HgC₄N₂H₄Cl₂ (space group No. 12)
functional: r²SCAN+rVV10
band gap pressure coefficient: -132 meV/GPa
calculated bandgap volume deformation potential αV: 2.73 eV
calculated dE_g^dir/d ln V: 2.00 eV
bulk modulus B: 20.7 GPa

Sb₂SeTe₂ (space group No. 12)
functional: vdW-DF3-opt1
atomic volume: 30.3 Å^3/atom
observed: Sb2SeTe2 (R-3m): volume = 30.32 Å³/atom (302 K, diffraction)

Pm-3m TbHg(110) on R-3m Ge4As2Te7(0001)
functional: r²SCAN+rVV10 with HSE06 band edges
remark: this method failed a lab check: a barrier's change between two metals on one substrate; 4f levels left out
EF − Ev at the interface: 0.226 eV

Sr₂Pd₄InSb₃ (space group No. 115)
functional: r²SCAN
Sr 4d PDOS at EF (states/eV/Sr atom): 0.46
Pd 4d PDOS at EF (states/eV/Pd atom): 0.34
In 5s PDOS at EF (states/eV/In atom): 0.13
In 5p PDOS at EF (states/eV/In atom): 0.50
Sb 5s PDOS at EF (states/eV/Sb atom): 0.062
Sb 5p PDOS at EF (states/eV/Sb atom): 0.57

Sr₃Tm₂UP₆ (space group No. 12)
functional: r²SCAN+rVV10
remark: 4f levels left out
E_above_hull: 33 meV atom⁻¹
density ρ: 5.73 g/cm3
E_form (SOC): -1.460 eV per atom

Li₂CrZr₂S₆ (space group No. 12)
functional: r²SCAN
formation enthalpy: -1.58 eV per atom

CaY₃Cu₄ (space group No. 166)
functional: r²SCAN
Bader volume averaged over Ca sites: 14.0 Å³
Bader volume averaged over Y sites: 17.0 Å³
Bader volume averaged over Cu sites: 25.6 Å³

zircon-type CaCrO₄
functional: r²SCAN
magnetic moment: 0.00 Bohr magnetons per atom

FeCl₂ (space group No. 12)
functional: r²SCAN+U+rVV10
Fe-site Vzz: 20.3 ×10²¹ V/m²
Fe quadrupolar asymmetry parameter ηQ: 0.10
Cl-site Vzz: -2.57 ×10²¹ V/m²
Cl quadrupolar asymmetry parameter ηQ: 0.20
magnitude of the Cl quadrupole coupling constant: 5.08 MHz
highest pure quadrupole resonance frequency of chlorine: 2.56 MHz

ZrNi7 (space group P-6m2)
functional: PBEsol
density of states N(E) averaged over approximately EF ± 0.2 eV: 1.544 states/eV per atom
DOS spin polarization near EF: -42.63 %
polycrystalline shear modulus in the Voigt-Reuss-Hill approximation: 68.34 GPa
Young's modulus (Voigt–Reuss–Hill average): 184.3 GPa
elastic constant C11: 292.8 GPa
elastic constant C12: 164.8 GPa

HfIn (space group Cmcm), (001) surface
functional: r²SCAN
E_vac − EF: 3.99 eV

Zr₂Ni₂InSb (space group No. 122), n-type conduction
functional: HSE06+SOC
Seebeck coefficient S at T = 900 K and doping concentration 1e+18 cm⁻³: -205 uV/K
Seebeck coefficient S at T = 900 K and doping concentration 1e+19 cm⁻³: -304 uV/K
Seebeck coefficient S at T = 900 K and doping concentration 1e+20 cm⁻³: -270 uV/K
Seebeck coefficient S at T = 900 K and doping concentration 1e+21 cm⁻³: -104 uV/K